Calculated properties

Within PET-MAD-S 1.6 (machine-learned potential), Sc2TiCu (P4/mmm) (-0.5% uniaxial strain along [001]) is found to have a volume of 19 Å^3/atom.
GeB2O5 (P1) was studied in r2SCAN+rVV10, where its volume equals 13 Å^3/atom.
Within GGA-PBEsol, ScInBiO2 (I4mm) is found to have a volume of 18 Å^3/atom.
Measurements on SrMgF4 (P21) find a volume of 13.31 Å³/atom (298 K, diffraction). strontium magnesium tetrafluoride (P2_1) was studied in r²SCAN, where its volume equals 13 Å^3/atom.